Computed values

Crystal	Symmetry	Case	Functional	Remark	Result	lab value
Dy3CuSnS7	P63	-	r²SCAN	-	Fröhlich coupling constant α for electrons 1.38; electron-polaron binding energy E_b 45 meV; e⁻ polaron eff. mass 0.91 m0; dimensionless Fröhlich hole–phonon coupling constant 1.57; binding energy of the hole polaron 51 meV; polaron mass for holes 1.3 m0	-
Y3Ir2PtZn3	P-62m	-	r²SCAN	-	Y 4d PDOS at E_F (states/eV/Y atom) 0.71; Ir 5d PDOS at E_F (states/eV/Ir atom) 0.39; Pt 5d PDOS at E_F (states/eV/Pt atom) 0.14; Zn 3d PDOS at E_F (states/eV/Zn atom) 0.010	-
GdAlCl6	C2	-	r²SCAN+rVV10 shifted to the HSE06 gap	-	energy at which direct absorption first reaches 1 per micrometre 5.74 eV; calculated onset–gap separation (E_onset − E_gap) 0.16 eV; energy at which direct absorption first reaches 10 per micrometre 6.66 eV; direct optical absorption coefficient α at λ = 589 nm 0.00 per μm; theoretical maximum power conversion efficiency of a 0.5 μm thick solar cell from direct absorption 0.0 %	-
CsTl2ZnCl5	I4/mcm	-	r²SCAN+rVV10	-	V_zz(Cs) -2.10 ×10²¹ V/m²; EFG asymmetry (Cs) 0.00; magnitude of C_Q(Cs) 0.174 MHz; highest ν_NQR(Cs) 0.037 MHz; V_zz(Tl) -8.55 ×10²¹ V/m²; EFG asymmetry (Tl) 0.35	-
HgCdTe2	Pmn2_1	-	HSE06 + SOC	-	intrinsic a-axis thermopower at room temperature -564 μV K⁻¹; intrinsic a-axis thermopower at 600 K -308 μV K⁻¹; intrinsic a-axis thermopower at 900 K -209 μV K⁻¹; b-axis Seebeck coefficient α_b (undoped, T = 300 K) -605 μV K⁻¹; b-axis Seebeck coefficient α_b (undoped, T = 600 K) -314 μV K⁻¹; b-axis Seebeck coefficient α_b (undoped, T = 900 K) -212 μV K⁻¹	-
NaAlNpO5	C2/c	-	r²SCAN+U	-	V_zz(Na) 1.62 ×10²¹ V/m²; EFG asymmetry (Na) 0.40; magnitude of C_Q(Na) 4.07 MHz; highest ν_NQR(Na) 2.09 MHz; V_zz(Al) -0.71 ×10²¹ V/m²; EFG asymmetry (Al) 0.99	-
PtSc6Se5	C2/m	-	r²SCAN	-	Pt 5d PDOS at E_F (states/eV/Pt atom) 0.080; Sc 3d PDOS at E_F (states/eV/Sc atom) 0.40; Se 4p PDOS at E_F (states/eV/Se atom) 0.036	-
Ba2AgP	R3m	-	r²SCAN+rVV10	-	ΔE(VB1–VB2) 0.05 eV	-
LiAc2BiS5	Cmc2_1	-	r²SCAN	-	convex hull distance ΔE_hull 9 meV/atom; cohesive energy E_c 4.63 eV per atom; ρ 6.26 g/cc; spin-orbit-corrected formation energy per atom -1.738 eV per atom	-
amorphous Fe78B13Co9	-	-	r²SCAN	a learned potential made the glass; some cells are partly ordered; this method failed its lab check	κ_L(300 K) 0.97 W/m·K	-
TlSnS3	P-1	-	r²SCAN+rVV10	-	enthalpy of formation -0.4 eV per atom	-
Ba6Se3TeS2	C2/m	-3% equibiaxial strain in (001)	GGA-PBEsol	-	static dielectric constant ε_0 15	-
SnGe3	I-42d	Ga_Sn, 1 out of 8	GGA-PBEsol	-	density of electronic states g(E) within roughly 0.4 eV on either side of the Fermi level 0.135 states/eV per atom	-
TiFeRhAl	F-43m	300 K	r²SCAN	-	cubic anharmonic force as a percentage of the harmonic force at classical thermal displacements 9; percentage contribution of four-phonon processes to the scattering of heat-carrying phonons 4; tunnelling contribution as a percentage of thermal conductivity 0.00	-
Hf2NiPdCu2Al2	P-4m2	-	r²SCAN	-	electronic density of states N(E_F) with SO coupling 0.38 per eV per atom	-
Fe3Al2	I4	-	GGA-PBEsol	-	calculated bandgap 0.0 eV	-
Ag2HgGeSe2S2	C2	-	r²SCAN+rVV10	-	shear modulus μ 13 GPa; E 35 GPa	-
Ru2Al	P-3m1	-	HSE	not the ground state	density of electronic states g(E) within roughly 0.2 eV on either side of the Fermi level 0.132 states/eV per atom; degree of spin polarisation around E_F -14.74 %; max. atomic spin moment m_s 1.631 μ_B	-
K0.5Ag0.5Nb0.75Sb0.25O3/NaNb0.5Sb0.5O3, strained to K0.5Ag0.5Nb0.75Sb0.25O3 (001)	-	-	a dielectric-dependent hybrid + SOC	this method failed a lab check: barrier for electrons	conduction-band offset (NaNb0.5Sb0.5O3 minus K0.5Ag0.5Nb0.75Sb0.25O3) 0.869 eV	-
Ti2PtNiGe2	R3m	-1% [0001] uniaxial strain	GGA-PBEsol	without LO-TO splitting	highest phonon wavenumber at q = 0 (without LO–TO splitting) 299 cm-1	-
WFeNiIr	I-4m2	-	r²SCAN	-	EFG asymmetry (W) 0.00; V_zz(Fe) 3.61 ×10²¹ V/m²; EFG asymmetry (Fe) 0.00; V_zz(Ni) -1.48 ×10²¹ V/m²; EFG asymmetry (Ni) 0.00	-
hexagonal GeSe	-	-	r²SCAN+rVV10	-	convex hull distance ΔE_hull 0.0 meV/atom; cohesive energy E_c 3.62 eV per atom; ρ 5.31 g/cc	GeSe (Pnma): cohesive energy = 642 kJ/mol (heats of formation); GeSe (orthorhombic, Pnma): density = 5.6 g/cm³ (298 K)
Cu3NbSe3S	R3m	-	r²SCAN + SOC	-	σ/τ at zero doping and T = 900 K 0.00079 ×10¹⁸ per Ω m s	-
Ba4MgAg	P4/mmm	-	r²SCAN	-	spectral width of the hyperbolic regime 0.00 eV; average interband ε₂ between 800 and 2500 nm 24	-
Y2Sc2As3S	Cmmm	-	r²SCAN	-	density of electronic states g(E) within roughly 0.4 eV on either side of the Fermi level 0.262 states/eV per atom; highest phonon frequency at q = 0 for the cell used in the calculation 307.4 cm-1; enthalpy of mixing ΔH_mix from the Cmmm end members Sc4As3S and Y4As3S 53.91 meV/atom	-
Sc5YN6	P2/m	-	r²SCAN	-	K_0 202 GPa	-
MnGe4	Fmmm	-	MACE-MPA-0 (machine-learned potential)	-	enthalpy of formation 0.1 eV per atom	-
Ni3S2	R32	(0001) surface, 9.3 Å film	r²SCAN+rVV10	-	calculated bandgap 0.0 eV	bulk Ni3S2 (R32): band gap = 0 eV (a metal, no gap)
Cs4HgSb2	R-3m	-	r²SCAN+rVV10	-	mean Bader charge on cesium atoms 0.71 e; mean Bader charge on mercury atoms -0.50 e; mean Bader charge on antimony atoms -1.16 e	-
Sn3GeS4	Pm	-	HSE	-	high-frequency dielectric constant 11.6; index of refraction 3.41; birefringence magnitude 0.249; reflectance R (hν < E_g) 0.299; electronic polarisability 35.2 Å³ per formula unit	-
MgSb4O11	C2	-	r²SCAN	-	K_0 161 GPa	-
FeAsO4	I4_1md	-	r²SCAN+U	-	max. atomic moment 3.95 μ_B; net magnetization 0.00 T; magnetic energy difference ΔE = E_other − E_FM (lowest-energy other order) -90.5 meV per magnetic atom	FeAsO4 (P21/c): ordered moment = 4.01 μB (for Fe, 4.2 K, time-of-flight neutron powder diffraction)